Reported measurements

According to lab measurements, Nd2Au5F21 (P41212, Z = 4, diffraction) has a cell volume V of 1764 Å³.
In the laboratory, TiNi (P-3, 18 atoms per cell, diffraction) shows a cell volume V of 246 Å³.